| Element | Electron affinity (kJ/mol) |
|---|---|
| calcium | 2.4 |
| hydrogen | 73 |
| iridium | 151 |
| yttrium | 30 |
| copper | 119 |
| ruthenium | 101 |
| gold | 223 |
| praseodymium | 11 |
| cadmium | unbound |
| hafnium | 17 |